First-principles data

Crystal, Space group, Case, Method, Remark, Result, experimental value
C3H16F7N, P63, -, r²SCAN+rVV10, -, distance to the convex hull 53 meV/atom; E_coh 3.65 eV atom⁻¹; density 1.45 g/cm³, -
HfSnSe2Te2, C2/m, (100)-plane biaxial strain: -1%, r²SCAN+D3(BJ), doubtful: it relaxed to a cell whose proportions differ from the given one's by over 8%, lowest ω_opt(Γ) (< 0 if imaginary) 33.47 1/cm, -
orthorhombic antiperovskite Ca3GeO, Pnma, -, r²SCAN, -, Ca-projected mean phonon frequency 184 1/cm; Ge-projected mean phonon frequency 120 1/cm; O-projected mean phonon frequency 350 1/cm, -
VCrMnSi, F-43m, -, r²SCAN, -, number of electrons in occupied 3d states per V atom 3.9; occupied V 3d band center relative to the Fermi level -2.50 eV; number of electrons in occupied 3d states per Cr atom 5.4; occupied Cr 3d band center relative to the Fermi level -2.35 eV; number of electrons in occupied 3d states per Mn atom 6.0; occupied Mn 3d band center relative to the Fermi level -2.41 eV, -
CaMn3Cu2, P6/mmm, -, r²SCAN, -, site magnetic moment (max.) 4.00 Bohr magnetons; spontaneous magnetization 0.40 T; Fermi-level spin polarization magnitude 5 %; FM stabilisation energy against the most favourable competing order -89 meV per magnetic atom, -
Ti6MoGa, P-6m2, -, r²SCAN, -, reflectance at 450 nm 54 %; reflectance at 550 nm 59 %; reflectance at 633 nm 61 %; reflectance at 650 nm 62 %, -
Ba4Au3, C2/m, -, r²SCAN, -, unscreened Drude plasma energy 2.41 eV; smallest principal Drude plasma energy ħω_p 2.07 eV; lowest plasmon energy 2.97 eV; extent of the optically clear region above the plasmon energy 0.36 eV; localised surface plasmon Q factor (−ε_1/ε_2) for 633 nm light 1.1; solar-weighted absorptance of an optically thick sample 41 %, -
(001) Ba2WO5 surface, Pnma, -, band alignment in G0W0 (on r²SCAN's bands), -, G0W0 ionization potential of the most stable surface 5.05 eV; G0W0 electron affinity of the most stable surface 0.35 eV, -
hcp Ni, P63/mmc, -, r²SCAN, -, wavenumber of the most intense Raman band 110 1/cm, -
24R-SiC, -, "substitutional aluminum impurity at the silicon site, at (0, 0, 0.71), Wyckoff 3a", DD-RSH-CAM, further charges may be stable, transition level ε(-/0) measured from the VBM 0.65 eV; transition level ε(-/0) measured down from the CBM 2.19 eV, "SiC (4H, P63mc): defect level above the valence band 0.24 eV (for Al, acceptor, activation energy, approximate); SiC (phase not stated): defect level above the valence band 0.28 eV (for Al, acceptor, optical depth, first of three centers, photoionization)"
ThAl4C4, I4/m, -, r²SCAN, -, energy separation ΔE to the next valence band 0.00 eV, -
Mg3N2, P63/mmc, "-2.25% biaxial strain parallel to (0001), zero out-of-plane strain", HSE06, without LO-TO splitting, highest Γ-point phonon frequency 708 1/cm, -
TiPt4Al3, Pmma, -, r²SCAN, -, average volume per atom 14.7 Å³/atom, -
"junction between K0.5Na0.5Ta0.25Nb0.75O3 and LaGaO3, coherently strained to (001)-oriented K0.5Na0.5Ta0.25Nb0.75O3", -, -, a dielectric-dependent hybrid with spin–orbit coupling, this method failed a lab check: barrier for electrons, CBM of LaGaO3 relative to K0.5Na0.5Ta0.25Nb0.75O3 2.399 eV, -
W12SiB6, Im-3, -, r²SCAN, -, average atomic basin volume of tungsten from Bader analysis 14.2 Å³; average atomic basin volume of silicon from Bader analysis 13.2 Å³; average atomic basin volume of boron from Bader analysis 8.4 Å³, -
TaVN, P3m1, "substitutional niobium impurity at the tantalum site, on 1 of 9 sublattice sites", r²SCAN+SOC, -, energy of substitution 0.03 eV, -
Y2HfPt2, P4/mbm, -, r²SCAN, -, real dielectric function ε_1(633 nm) 0.41; imaginary permittivity ε″ at 633 nm 22, -
Ti4TaMn5, P4/mmm, -, r²SCAN, -, reflectance at 450 nm 53 %; reflectance at 550 nm 50 %; reflectance at 633 nm 49 %; reflectance at 650 nm 48 %, -
InSb-IV, Cmcm, -, r²SCAN+rVV10, -, real dielectric function ε_1(633 nm) -9.7; imaginary permittivity ε″ at 633 nm 42, -
NaCl-type YTe, -, -, r²SCAN, -, formation enthalpy -1.52 eV atom⁻¹, -
Cs2NaVS4, P21/m, -, r²SCAN+rVV10, -, electron effective mass for density of states calculations 5.4 m0; CB effective density of states at 300 K 3.2e+20 cm⁻³; energy offset of the second conduction band from the first 0.00 eV; effective hole mass 1.7 m0; hole density-of-states effective mass 3.4 m0; effective density of states at the valence band edge at 300 K 1.5e+20 cm⁻³, -
Pr4RuAg, F-43m, -, r²SCAN+rVV10, -, modulus of elasticity in shear 16 GPa; elastic modulus 43 GPa, -
Na3Sn2ClF6, R-3c, "fluorine-site vacancy, under the most favorable growth conditions for the defect", r²SCAN with HSE06 band edges, -, defect formation energy at the valence band maximum (q = +1) -1.37 eV; defect formation energy at the valence band maximum (q = 0) 1.10 eV; defect formation energy at the valence band maximum (q = -1) 5.15 eV, -
PuNbO4, C2/c, -, r²SCAN shifted to the HSE06 gap, -, calculated offset of the absorption onset above the band gap 0.07 eV; direct optical absorption onset E_onset at 10 μm⁻¹ 3.02 eV; absorption coefficient at 589 nm from direct transitions 0.00 per μm; maximum theoretical PV efficiency for a 0.5-micrometer-thick absorber (direct absorption only) 8.5 %, -
Zr3O, P6322, "substitutional palladium impurity at the zirconium site, on 1 of 18 sublattice sites", r²SCAN, -, N(E) within ~0.4 eV of E_F 0.631 states/eV per atom, -
(11-20) Sc2Te3 surface, R-3, 3.5 Å slab, HSE06, -, surface electron affinity (EA) 3.86 eV, -
PtIn8O8, Fm-3m, -, r²SCAN, -, ν of the strongest IR band 346 1/cm; IR intensity of the most intense mode 12467 km/mol; infrared intensity sum 13385 km/mol; max. polar LO freq. 570 1/cm, -
perovskite EuRhO3, -, -, r²SCAN, -, magnetization M 1.20 μB per atom, -
tetragonal La4Ni3O10, -, -, r²SCAN, -, average volume per atom 12.1 Å³/atom, La4Ni3O10 (Cmce): volume 12.16 Å³/atom (diffraction)
YFe4Si2, Pnnm, -, r²SCAN, -, electric field gradient (EFG) V_zz at yttrium nuclei -3.59 ×10²¹ V/m²; electric field gradient asymmetry η at the yttrium nucleus 0.41; electric field gradient (EFG) V_zz at silicon nuclei 0.87 ×10²¹ V/m²; electric field gradient asymmetry η at the silicon nucleus 0.69, -
B4C (010) with a NbP (101) overlayer, -, -, r²SCAN+rVV10, -, minimum interfacial distance 1.83 angstrom; interface dipole (ID) 0.16 eV, -
(001) RuSnSe surface, P21/c, 8.8 Å slab, r²SCAN, -, N(E) within ~0.2 eV of E_F 0.504 states/eV per atom, -